HSE06 predicts that KBiSe2 (R-3m, #166) has a calculated minimum direct band gap of 2.10 eV. Measurements on KBiSe2 (alloy, Fm-3m) find a band gap of 0.84 eV (diffuse reflectance).

HSE06 gives Ba2HgS5 (Pnma, #62) a calculated minimum direct band gap of 2.72 eV.

HSE06 predicts that TlAuS2 (Pnnm, #58) has a calculated minimum direct band gap of 1.10 eV, a calculated band gap in the presence of spin-orbit coupling of 0.75 eV, a theoretical density of 7.10 g cm⁻³ and a decomposition energy ΔEd (compound minus competing phases) of 48 meV per atom.

HSE06 predicts that Th4AmO10 (I4/mmm, #139) has a calculated minimum direct band gap of 2.22 eV.